Task: estimate the DFT (r2SCAN) result for Ru4Hf3Si [Im-3m].
Answer: linear CTE α_avg (300 K) 6.804 ×10⁻⁶ K⁻¹, Grüneisen γ(300 K) 1.853, isobaric heat capacity at 300 K 189.84 J/(mol K) and entropy (298.15 K) 248.80 J/(mol K)

Task: estimate the PET-OMAD-S (machine-learned potential) result for NiO [P4_2/mmc].
Answer: linear CTE α_avg (300 K) 6.444 ×10⁻⁶ K⁻¹, Grüneisen γ(300 K) 1.178, isobaric heat capacity at 300 K 36.44 J/(mol K) and entropy (298.15 K) 32.46 J/(mol K)
Experiment gives NiO (Fm-3m) a heat capacity of 10.6 cal/(mol K) (298 K) and a standard entropy of 38 J/(mol K) (298.15 K, evaluated compilation). Experiment gives NiO (NaCl type, Fm-3m) a linear thermal expansion coefficient of 13.5 10⁻⁶/K (mean coefficient on heating, labelled alpha-1000). Experiment gives NiO (trigonal, R-3m) a Grüneisen parameter of 1.391 (single crystal, 296 K, ultrasonic pulse).

Q: What does PET-OMAD-S (machine-learned potential) give for AlB2-type MgB2 [P6/mmm]?
A: The linear CTE α_avg (300 K) is 4.579 ×10⁻⁶ K⁻¹, the Grüneisen γ(300 K) is 0.732, the isobaric heat capacity at 300 K is 47.94 J/(mol K) and the entropy (298.15 K) is 33.42 J/(mol K).
In the lab, it shows a linear thermal expansion coefficient of 8.1 10⁻⁶/K, a heat capacity of 47.8 J/(mol K) (298 K) and a standard entropy of 8.6 cal/(mol K) (298 K).

Q: What does PET-OMAD-S (machine-learned potential) give for SrHg [Pm-3m]?
A: The linear CTE α_avg (300 K) is 25.34 ×10⁻⁶ K⁻¹, the Grüneisen γ(300 K) is 1.747, the isobaric heat capacity at 300 K is 51.30 J/(mol K) and the entropy (298.15 K) is 108.36 J/(mol K).

Q: What does PET-OMAD-S (machine-learned potential) give for Zr4Si4SeS3 [I4mm]?
A: The linear CTE α_avg (300 K) is 8.787 ×10⁻⁶ K⁻¹, the Grüneisen γ(300 K) is 1.513, the isobaric heat capacity at 300 K is 269.5 J/(mol K) and the entropy (298.15 K) is 293.4 J/(mol K).

Task: estimate the DFT (PBEsol) result for Nb3Sb [Pm-3n].
Answer: linear CTE α_avg (300 K) 6.892 ×10⁻⁶ K⁻¹, Grüneisen γ(300 K) 1.764, isobaric heat capacity at 300 K 96.52 J/(mol K) and entropy (298.15 K) 126.44 J/(mol K)
When Nb0.75Sb0.25 (alloy, Pm-3n) is measured, the heat capacity is 24.45 J/(mol K) (300 K, heat-pulse calorimetry).

Task: estimate the DFT (LDA) result for rock-salt TlCl.
Answer: linear CTE α_avg (300 K) 25.18 ×10⁻⁶ K⁻¹, Grüneisen γ(300 K) 1.637, isobaric heat capacity at 300 K 50.96 J/(mol K) and entropy (298.15 K) 107.54 J/(mol K)
In the lab, TlCl (Pm-3m) shows a linear thermal expansion coefficient of 53 10⁻⁶/K (293 to 333 K), a Grüneisen parameter of 2.46, a heat capacity of 50.9 J/(mol K) (298 K) and a standard entropy of 111.3 J/(mol K) (298 K).

Task: estimate the DFT (PBEsol) result for LaBiV2O8 [I-4m2].
Answer: linear CTE α_avg (300 K) 5.967 ×10⁻⁶ K⁻¹, linear thermal expansion coefficient perpendicular to the c axis at 300 K 3.589 ×10⁻⁶ K⁻¹, linear thermal expansivity along c at 300 K 10.72 ×10⁻⁶ K⁻¹, Grüneisen γ(300 K) 0.934, isobaric heat capacity at 300 K 231.5 J/(mol K) and entropy (298.15 K) 274.1 J/(mol K)

Task: estimate the PET-OMAD-S (machine-learned potential) result for Cd4Te3Se [P-43m].
Answer: linear CTE α_avg (300 K) 3.524 ×10⁻⁶ K⁻¹, Grüneisen γ(300 K) 0.366, isobaric heat capacity at 300 K 194.56 J/(mol K) and entropy (298.15 K) 374.08 J/(mol K)

Q: What does PET-OMAD-S (machine-learned potential) give for Ti3SnO8 [C222]?
A: The linear CTE α_avg (300 K) is 3.632 ×10⁻⁶ K⁻¹, the Grüneisen γ(300 K) is 0.716, the isobaric heat capacity at 300 K is 226.3 J/(mol K) and the entropy (298.15 K) is 216.7 J/(mol K).

Task: estimate the DFT (LDA) result for gamma-CuI [F-43m] (at 2 GPa).
Answer: linear CTE α_avg (300 K) 8.557 ×10⁻⁶ K⁻¹, Grüneisen γ(300 K) 1.044, isobaric heat capacity at 300 K 48.56 J/(mol K) and entropy (298.15 K) 84.32 J/(mol K)
Experimentally, CuI (F-43m) at ambient pressure has a linear thermal expansion coefficient of 19.2 10⁻⁶/K and a heat capacity of 54.1 J/(mol K) (298 K). Experimentally, CuI (marshite, F-43m) at ambient pressure has a standard entropy of 96.6 J/(mol K) (298 K).

Task: estimate the DFT (r2SCAN) result for AlGa3O6 [Cm].
Answer: linear CTE α_avg (300 K) 4.641 ×10⁻⁶ K⁻¹, Grüneisen γ(300 K) 0.917, isobaric heat capacity at 300 K 177.4 J/(mol K) and entropy (298.15 K) 157.6 J/(mol K)